We ran r²SCAN on Li2SrGeS4 in I-42m and found that its calculated band gap is 2.48 eV. Experiment gives Li2SrGeS4 (I-42m) a band gap of 3.75 eV (powder, optical absorption edge).